First-principles data

r²SCAN+rVV10 predicts that C$_{6}$H$_{18}$HgMnN$_{4}$Sb$_{2}$Se$_{5}$ in P-1, No. 2 has a m$_{h}$* at 3° from [1−10] of 2.6 mₑ, an effective mass of holes at 13° to the c-axis of 6.5 mₑ and a m$_{h}$* at 31° from [11−1] of 16 mₑ.
DFT (r2SCAN) predicts that La$_{2}$IrPdZn in P4/nmm, No. 129 has an Im ε$_{inter}$ at ħω = 0.5 eV of 64, an Im ε$_{inter}$ at ħω = 0.75 eV of 38, an Im ε$_{inter}$ at ħω = 1 eV of 26, an Im ε$_{inter}$ at ħω = 1.25 eV of 21, an Im ε$_{inter}$ at ħω = 1.5 eV of 27 and an Im ε$_{inter}$ at ħω = 2 eV of 21.
DFT (r2SCAN) predicts that TaV$_{2}$Co$_{5}$ in I4/mmm, No. 139 has a worst-axis ρ$_{0λ}$ of 17.9 ×10⁻¹⁶ Ω m² and a spin polarisation of the current of 72 %.
r²SCAN+U predicts that LiCa3FeO6 in R-3c has a spacing between the uppermost valence band and the next one of like spin of 0.01 eV.
HSE06+D3 gives KHgCdGaPo4 in I-4 a crystal density of 7.73 g/cm³ and a formation energy with respect to competing phases of 113 meV atom⁻¹.
r²SCAN+rVV10 with HSE06 band edges predicts that a Cu(100) (Fm-3m)/YCuS$_{2}$(100) (Pnma) Schottky contact, fit 2 (remark: this method failed a lab check: a barrier's change between two metals on one substrate) has an n-type Schottky barrier of 0.698 eV and a p-type Schottky barrier of 1.95 eV.
r²SCAN+rVV10 predicts that PdO$_{2}$ (palladium dioxide) in P-3m1, No. 164 has an electron effective mass in the ab plane of 0.75 mₑ and an electron effective mass along the c axis of 0.95 mₑ.
r²SCAN+SOC predicts that YAuSSe in Cmm2, No. 35 has a formation enthalpy of -1.4 eV per atom.
Experiment gives ZnCN2 (I-42d) a volume of 13.16 Å³/atom (293 K, diffraction). PET-OMat-S (machine-learned potential) predicts that ZnCN$_{2}$ (zinc cyanamide) in C2/m, No. 12 has a volume per atom of 11 Å³/atom.
DFT (r2SCAN) gives Ta$_{2}$VRu$_{3}$ in Pmma, No. 51 a Bader partial charge averaged over Ta sites of 1.16 e, a Bader partial charge averaged over V sites of 1.15 e and a Bader partial charge averaged over Ru sites of -1.15 e.
DFT (r2SCAN) gives Y$_{4}$Ga$_{3}$Si in Pmm2, No. 25 a N_4d(E$_{F}$) of Y in states/(eV·Y atom) of 0.72, a N_4s(E$_{F}$) of Ga in states/(eV·Ga atom) of 0.008, a N_4p(E$_{F}$) of Ga in states/(eV·Ga atom) of 0.24 and a N_3p(E$_{F}$) of Si in states/(eV·Si atom) of 0.12.
r²SCAN+rVV10 predicts that BP(111)B (F-43m) with a Ni$_{5}$Ge$_{3}$(001) (C2) overlayer (remark: this method failed a lab check: work of separation) has an ideal work of separation of 3.21 J/m^2.
r²SCAN+U gives LiSrLa$_{3}$FeO$_{8}$ in Amm2, No. 38 a Curie–Weiss θ of -40 K.
DFT (r2SCAN) gives a neutral O vacancy defect (v$_{O}$) in CaSi$_{2}$B$_{2}$O$_{8}$ in Pnma, No. 62 (site 4c at 0.49 0.25 0.84, O-rich) a defect formation energy of 5.7 eV.
r²SCAN+rVV10 predicts that C$_{9}$H$_{12}$O$_{8}$Zn in P-1, No. 2 has a distance to the convex hull of 140 meV atom⁻¹, a cohesive energy per atom of 4.75 eV per atom and a crystal density of 1.92 g/cm³.
DFT (r2SCAN) predicts that ScNi$_{4}$Cu$_{2}$ in I4/mmm, No. 139 has a volume per atom of 12 Å³/atom.
DFT (r2SCAN) predicts that LiY$_{2}$MgZrN$_{4}$ in R3m, No. 160 has a crystal density of 5.28 g/cm³, a formation energy with respect to competing phases of 59 meV atom⁻¹, a cohesive energy per atom of 5.58 eV per atom and a N(E$_{F}$) of 0.12 per eV per atom.
DFT (r2SCAN) predicts that LiCa$_{5}$BiS$_{2}$F$_{10}$ in I4mm, No. 107 has a volume per atom of 15 Å³/atom.
DFT (r2SCAN) gives CaGe2 on AlGaN2(0001) an interfacial energy of 1.05 J/m^2.
DFT (r2SCAN) gives a S atom occupying an As lattice site paired with a H interstitial defect (S$_{As}$–H$_{i}$) in GaAs (gallium(III) arsenide) a charge-state transition level (2+/0) referenced to the VBM of 0.12 eV.
r²SCAN+U predicts that Pr4V5Si4O22 in P-1 (remark: 4f levels left out) has a distance to the convex hull of 0.0 meV atom⁻¹, a crystal density of 5.17 g/cm³ and a M$_{tot}$ (excl. 4f) of 9 μB per formula unit.
r²SCAN+SOC predicts that Y$_{2}$Co$_{2}$Zn$_{3}$ in C2/m, No. 12 has a μ$_{orb}$ of Co (spins ∥ b) of 0.066 Bohr magnetons.
r²SCAN+SOC predicts that holes in La2Ti2O7 in Cmc21 has a Seebeck coefficient α for a doping density of 1e+18/cm³ at 900 K of 831 μV/K, a Seebeck coefficient α for a doping density of 1e+19/cm³ at 900 K of 632 μV/K, a Seebeck coefficient α for a doping density of 1e+20/cm³ at 900 K of 434 μV/K and a Seebeck coefficient α for a doping density of 1e+21/cm³ at 900 K of 239 μV/K.
DFT (r2SCAN) gives AlSb(110) with a Sm overlayer an interfacial energy of -1.28 J/m^2.
DFT (r2SCAN) predicts that CaAgAs in P4/nmm has a principal EFG component V$_{zz}$ at the Ca site of 1.09 ×10²¹ V/m², an EFG asymmetry parameter η at the Ca site of 0.00, a size of the Ca NMR quadrupolar coupling C$_{Q}$ of 1.08 MHz, a max. NQR freq. (Ca) of 0.231 MHz, a principal EFG component V$_{zz}$ at the Ag site of -1.43 ×10²¹ V/m² and an EFG asymmetry parameter η at the Ag site of 0.00.
r²SCAN+SOC gives holes in the valence band of C$_{4}$H$_{10}$CuIN$_{2}$ in C2/m, No. 12 a Seebeck coefficient α for a doping density of 1e+18/cm³ at 300 K of 679 μV/K, a Seebeck coefficient α for a doping density of 1e+19/cm³ at 300 K of 481 μV/K, a Seebeck coefficient α for a doping density of 1e+20/cm³ at 300 K of 283 μV/K and a Seebeck coefficient α for a doping density of 1e+21/cm³ at 300 K of 88 μV/K.
r²SCAN+U shifted to the HSE06 gap predicts that Ba2Fe2AlF11 in P32 has a real part of the refractive index at 589 nm with the electric field perpendicular to c of 1.54 and a c-axis refractive index at 589 nm of 1.53.
r²SCAN+SOC gives EuGe2-type strontium digermanide (remark: The undoped crystal's own electrons and holes change the coefficient by 10 μV/K or more up to 10²⁰ per cm³ at 300 K, up to 10²⁰ at 600 K and up to 10²⁰ at 900 K, and the second set's often at heavier doping and lower temperature too. Those values, of which some even have their sign reversed, hang on the overlap, and on giving electrons and holes the same relaxation time. r2SCAN can close a real gap. HSE06 gives these bands no gap) a 300 K thermoelectric power (TEP) without doping of -19 μV/K, a 600 K thermoelectric power (TEP) without doping of -31 μV/K and a 900 K thermoelectric power (TEP) without doping of -41 μV/K.
DFT (r2SCAN) predicts that Bi12GaO20 in I23 has a calculated E$_{gap}$ of 0.0 eV.
r²SCAN+SOC predicts that C$_{10}$H$_{5}$Ag$_{2}$N$_{3}$O$_{4}$ in Cc, No. 9 has a r2SCAN gap with SOC of 2.27 eV.
r²SCAN+rVV10 predicts that Rb$_{2}$SiBrCl$_{5}$ in I4mm, No. 107 has an average atomic basin volume of rubidium from Bader analysis of 26.3 Å^3, an average atomic basin volume of silicon from Bader analysis of 4.7 Å^3, an average atomic basin volume of bromine from Bader analysis of 33.4 Å^3 and an average atomic basin volume of chlorine from Bader analysis of 29.5 Å^3.
HSE06+SOC gives HgGeSe in Pmn21 an intrinsic S at T = 300 K (DOS scattering model) of -646 μV/K, an intrinsic S at T = 600 K (DOS scattering model) of -369 μV/K and an intrinsic S at T = 900 K (DOS scattering model) of -270 μV/K.